First-principles data

Compound	Symmetry	System	Method	Result	measured
tantalum nickel telluride (TaNiTe2)	No. 156	-	HSE06	calculated band gap 0.00 eV	-
barium strontium tantalum oxide (BaSrTa2O7)	No. 71	electrons as charge carriers	r2SCAN with spin–orbit coupling	Seebeck coefficient at 900 K (doping 1e+18 per cm³) -616 μV/K; Seebeck coefficient at 900 K (doping 1e+19 per cm³) -418 μV/K; Seebeck coefficient at 900 K (doping 1e+20 per cm³) -225 μV/K; Seebeck coefficient at 900 K (doping 1e+21 per cm³) -62 μV/K	-
YAG (yttrium aluminium garnet)	No. 230	-	GW (G₀W₀@r2SCAN)	calculated band gap 7.42 eV	optical gap 6.2 eV (garnet, approximate, ultraviolet absorption)
Lu2O3(110) covered by Y2O3(110)	-	-	r2SCAN+rVV10 with HSE06 band edges	valence offset (film less substrate) -0.33 eV; conduction offset (film less substrate) -0.37 eV	-
Ti6Ni5Ru	C2/m	-	r2SCAN	electrons per atom (filled shells, Ti 3d) 2.9; band centre from the Fermi level (filled shells, Ti 3d) -2.26 eV; electrons per atom (filled shells, Ni 3d) 8.8; band centre from the Fermi level (filled shells, Ni 3d) -2.55 eV; electrons per atom (filled shells, Ru 4d) 7.4; band centre from the Fermi level (filled shells, Ru 4d) -3.03 eV	-
Ag2CdGeTe4	No. 82	-	r2SCAN	lattice thermal conductivity along a at 300 K by the Boltzmann equation in r2SCAN 1.08 W/(m K); lattice thermal conductivity along b at 300 K by the Boltzmann equation in r2SCAN 1.08 W/(m K); lattice thermal conductivity along c at 300 K by the Boltzmann equation in r2SCAN 1.11 W/(m K); free path beyond which half of the heat is carried at 300 K by the Boltzmann equation in r2SCAN 61.5 nm; mean lattice thermal conductivity with one isotope of each element at 300 K by the Boltzmann equation in r2SCAN 1.10 W/(m K); share of the heat-carrying phonons' scattering that is by four-phonon collisions at 300 K by the Boltzmann equation in r2SCAN 27.4 %	-
(1 1 0)-oriented Heusler Co2FeGe surface	-	terminated by Co2FeGe over Co2FeGe	r2SCAN	moment within spheres of topmost atoms (Fe) 3.16 μB; moment within spheres of topmost atoms (Co) 1.57 μB	-
indium telluride (In2Te)	No. 63	-2% biaxial strain in the (100) plane	HSE06	calculated band gap 0.00 eV	-
barium lanthanum sulfide (Ba5La3S8)	No. 166	-	r2SCAN+rVV10	mean interband ε2 from 800 to 2500 nm 0.91	-
La2ScInO6	P21/c	-	WC	calculated band gap 3.59 eV	-
TmPt3	Pm-3m	-	PBEsol	volume 16.4 Å³/atom	volume 16.48 Å³/atom (diffraction)
Sr5PbP2	I4/mcm	-	r2SCAN+rVV10	nearest neighbours (Sr–P) 2.95 Å; nearest neighbours (Sr–Pb) 3.64 Å	-